Simulation summary

| crystal | symmetry | case | expt. | functional | result |
|---|---|---|---|---|---|
| monoclinic AgNCO | P21/m | (001) in-plane biaxial strain of +1% | - | DFT (LDA) | lowest zone-centre optic mode frequency (negative when imaginary) 33.60 cm⁻¹ |
| trigonal SnZn2S2Se | P3m1 | - | - | DFT (LDA) | lowest zone-centre optic mode frequency (negative when imaginary) 10.35 cm⁻¹ |
| trigonal AlIn2N3 | P3m1 | - | - | DFT-PBEsol | lowest zone-centre optic mode frequency (negative when imaginary) 69.84 cm⁻¹; average κL at 300 K 58.95 W/(m·K); basal-plane (⊥ c) lattice thermal conductivity at T = 300 K 65.63 W/(m·K); c-axis lattice thermal conductivity at 300 K 45.58 W/(m·K); orientation-averaged phonon thermal conductivity at 300 K for isotopically pure material 59.37 W/(m·K) |
| CsRbLi3I5 | Cm | - | - | DFT-r2SCAN | lowest zone-centre optic mode frequency (negative when imaginary) 27.33 cm⁻¹ |
| tetragonal Pd2LaMgLi | I-4m2 | uniaxial strain ε = -0.8% along [100] | - | PET-OMAD-S (machine-learned potential) | lowest zone-centre optic mode frequency (negative when imaginary) 73.78 cm⁻¹ |
| tetragonal MgCaCs2As2 | P-4m2 | - | - | DFT-PBEsol | lowest zone-centre optic mode frequency (negative when imaginary) 51.73 cm⁻¹; ⟨ε∞⟩ 6.876; direction-averaged n(0) 2.622 |
| cubic Cu4NbIn | F-43m | - | - | HISS | lowest zone-centre optic mode frequency (negative when imaginary) 54.79 cm⁻¹ |
| C15b Ni5Zr | - | - | - | EAM (force field) | lowest zone-centre optic mode frequency (negative when imaginary) 75.10 cm⁻¹ |
| K2Na2SnO4 | C2/m | - | - | DFT-PBEsol | lowest zone-centre optic mode frequency (negative when imaginary) 112.3 cm⁻¹ |
| chalcostibite CuSbS2 | Pnma | at 2 GPa | CuSbS2 (Pnma) at ambient pressure: thermal conductivity = 1.5 W/(m K) (300 K) | DFT-PBEsol | lowest zone-centre optic mode frequency (negative when imaginary) 28.75 cm⁻¹; average κL at 300 K 3.642 W/(m·K); orientation-averaged phonon thermal conductivity at 300 K for isotopically pure material 3.658 W/(m·K) |
| monoclinic lead sesquioxide | P21/c | - | - | DFT-r2SCAN | lowest zone-centre optic mode frequency (negative when imaginary) 40.66 cm⁻¹; ⟨ε∞⟩ 6.519; direction-averaged n(0) 2.553 |
| tetragonal Al4W2Sc | I4/mmm | - | - | SevenNet-0 (machine-learned potential) | lowest zone-centre optic mode frequency (negative when imaginary) 73.78 cm⁻¹ |